First-principles data

When tetragonal hafnium iron cobalt boride HfFeCo2B (space group P4/mmm, #123) is calculated with r2SCAN, the states at the Fermi level per eV per atom of its element (Hf 5d) is 0.13, the states at the Fermi level per eV per atom of its element (Fe 3d) is 0.46, the states at the Fermi level per eV per atom of its element (Co 3d) is 0.62 and the states at the Fermi level per eV per atom of its element (B 2p) is 0.20.
When monoclinic cerium yttrium bromide CeYBr6 (space group C2/m, #12) is calculated with r2SCAN+rVV10 shifted to the HSE06 gap, the refractive index at 589 nm (along b) is 1.73, the refractive index at 589 nm (at 34° from c) is 1.77 and the refractive index at 589 nm (at 51° from a) is 1.78.
We ran PBE on orthorhombic caesium tetrachlorocuprate (Cs2CuCl4) (space group Pnma, #62) (remark: in its own antiferromagnetic order) and found that its magnetic moment is 0.00 μB per atom. As measured, Cs2CuCl4 (I4/mmm) has a saturation moment per atom of 0.1457 μB (along c, 2 K, magnetometry).
When orthorhombic KNaGeO3 (space group Pna2_1, #33) is calculated with r2SCAN, the strongest infrared line is 721 cm-1, the strongest infrared line's intensity is 373 km/mol, the total infrared intensity is 2361 km/mol and the highest polar longitudinal frequency is 868 cm-1.
When trigonal rubidium gold sulfide RbAu3S2 (space group P-3m1, #164) is calculated with r2SCAN+rVV10, the energy above hull is 0.0 meV/atom, the cohesive energy is 3.54 eV/atom, the density is 7.77 g/cm³ and the formation energy with spin-orbit coupling is -0.454 eV/atom.
When InGeS3 (space group P-31m) is calculated with HSE06, the calculated band gap is 1.91 eV.
We ran r2SCAN on tetragonal Ca-Pt-Cu-Al compound Ca2Pt3CuAl4 (space group P-4m2, #115) and found that its width of hyperbolic range is 0.00 eV and its mean interband ε2 from 800 to 2500 nm is 50.
We ran r2SCAN+U on orthorhombic barium bismuth cobalt oxide Ba2BiCoO5 (space group Cmc2_1, #36) and found that its energy above hull is 76 meV/atom, its density is 6.61 g/cm³ and its formation energy with spin-orbit coupling is -1.993 eV/atom.
We ran HSE06 on InAl2P3 (space group I-4m2) (+3% uniaxial strain along [001]) and found that its calculated smallest direct gap is 2.592 eV.
We ran r2SCAN on trigonal La-Rh-Pd-Sn compound LaRhPdSn (space group P-3m1, #164) and found that its volume is 21.7 Å³ per atom.
We ran HSE06 on monoclinic C6H16Cl2N4O10 (space group P2_1/c, #14) and found that its calculated least direct gap is 5.34 eV and its calculated band gap with spin-orbit coupling is 5.34 eV.
We ran r2SCAN+rVV10 on MgGe3Br8 (space group R-3m) and found that its nearest neighbours (Mg–Br) is 2.69 Å and its nearest neighbours (Ge–Br) is 2.80 Å.
When tetragonal Fe-Ni-Rh compound FeNi2Rh (space group I-4m2, #119) is calculated with r2SCAN, the nearest neighbours (Fe–Ni) is 2.55 Å, the nearest neighbours (Fe–Rh) is 2.55 Å and the nearest neighbours (Ni–Ni) is 2.55 Å.
When monoclinic Bi4Co3IO14 (space group Cm, #8) is calculated with r2SCAN+U, the bulk modulus is 102 GPa.
When monoclinic CsRbAs2F8 (space group C2, #5) is calculated with PBEsol, the density is 3.586 g/cm³, the mean distance to the nearest neighbour is 2.025 Å, the lattice constant a is 12.56 Å, the lattice constant b is 4.787 Å, the lattice constant c is 8.223 Å and the β of the conventional cell is 103.0 °.
When Mg6In2Al (space group P-62m) is calculated with r2SCAN, the resistivity times mean free path along worst axis is 15.6 ×10⁻¹⁶ Ω m².